LuFe4Ge2 (P42/mnm): theory against experiment

Lattice constant a
- calculated, DFT (PBEsol): 7.033 Å
- expt.: 7.199 Å (polycrystal, 60 K, neutron powder diffraction)
- expt.: 7.2 Å (ZrFe4Si2 type)

Lattice constant c
- calculated, DFT (PBEsol): 3.755 Å
- expt.: 3.866 Å (polycrystal, 60 K, neutron powder diffraction)